DFT results

CuBC4N4 in P-43m, no. 215 / r2SCAN / static dielectric constant ε0: 3.3
YLuO3 in P2_1/m, no. 11 / r2SCAN / static dielectric constant ε0: 12.1
LuFrSe2 in R-3m, no. 166, biaxial ε∥ = -0.8%, (10-10) plane / PBEsol / static dielectric constant ε0: 13.6
CsClF2 in P63/mmc / PBEsol / static dielectric constant ε0: 6.4
Be2HgZnTe4 in Cm / PBEsol (remark: doubtful) / static dielectric constant ε0: 12.4
SrIn2O4 in Pnma, +1.2% uniaxial strain along [001] / r2SCAN / static dielectric constant ε0: 13.3; vs experiment: unstrained SrIn2O4 (Pnma): static permittivity = 12.3 (polycrystal, 96.5% dense, microwave dielectric measurement)
Sb2Te2Se in R3m, no. 160 / r2SCAN and r2SCAN+rVV10 / static dielectric constant ε0: 198.0
Ba4CaTe5 in R-3m / r2SCAN and r2SCAN+rVV10 / static dielectric constant ε0: 11.3
SnCdAsP in I2_12_12_1, no. 24 / r2SCAN and r2SCAN+rVV10 / static dielectric constant ε0: 15.0
HfBaF6 in Cmme, no. 67 / r2SCAN (remark: has imaginary modes) / static dielectric constant ε0: 10.0
LiNbO2 in P63/mmc / r2SCAN / static dielectric constant ε0: 14.8
PbLiBr3 in P2_1/m, no. 11 / PBEsol / static dielectric constant ε0: 10.8
K2ZnGeCl6 in R3 / PBEsol / static dielectric constant ε0: 6.4
BaSbF5 in Pbcm, no. 57 / r2SCAN / static dielectric constant ε0: 7.7
MnCs2Te2 in Ibam, no. 72 / r2SCAN+rVV10 and HSE06 / static dielectric constant ε0: 7.0
NaPSe3 in P-1, no. 2 / PBEsol / static dielectric constant ε0: 11.9